Computed values

formula & space group & system & method & result & measured \\
\hline
hexagonal perovskite cesium magnesium chloride & - & (11-20) surface plane, slab thickness = 11.2 Å & PBEsol & calculated E$_g$^dir 4.889 eV & bulk CsMgCl3 (P63/mmc): band gap 8.5 eV \\
monoclinic TlPd$_6$Sr$_2$ & No. 12 & (100) surface plane & r2SCAN & work function Φ 3.56 eV & - \\
tetragonal Ga$_2$InPAs$_2$ & No. 119 & - & LDA & calculated bandgap 0.32 eV & - \\
rock-salt barium selenide & No. 225 & uniaxial [111] strain of +3.6% & RPBE & m$_h$* (harmonic average over directions) 0.506 m_0 & - \\
Na2WO4 & Fd-3m & - & r2SCAN+rVV10 & volume 13.2 Å3/atom & volume 13.59 Å³/atom (298 K, diffraction) \\
tetragonal CuZrGe$_2$ & No. 129 & - & r2SCAN & volume 16.5 Å3/atom & - \\
orthorhombic SbSeI (antimony selenoiodide) & No. 62 & +2.4% biaxial strain in (100), no Poisson relaxation & PBE+D3(BJ) & strain energy per atom 5.579 meV/atom; mean biaxial stress (tension positive) 1.171 GPa & - \\
orthorhombic VNaCs$_2$O$_4$ & No. 36 & - & PBE & formation energy -2.16 eV atom⁻¹ & - \\